tetragonal ordered LiZn0.5Cd0.5As (P-4m2) by DFT-LDA → atomic volume 17.8 A^3/atom
RbTl2LuF6 (P21/c) by GGA-PBE → atomic volume 21.5 A^3/atom
SrPo2 (I4/mcm) by r²SCAN → atomic volume 38.3 A^3/atom
M'-YTaO4 by GGA-PBEsol → atomic volume 12.1 A^3/atom; vs measured: volume = 12.22 Å³/atom (diffraction)
monoclinic Cs2Fe2WO7 (C2) by GGA-PBE → atomic volume 21.4 A^3/atom
rhombohedral CaSiH6 (R-3m) by r2SCAN+rVV10 → atomic volume 8.5 A^3/atom
body-centered cubic V by GGA-PBEsol → atomic volume 12.9 A^3/atom; vs measured: volume = 13.86 Å³/atom (diffraction)
orthorhombic Cs2CuVS4 (Imm2) by r2SCAN+rVV10 → atomic volume 28.2 A^3/atom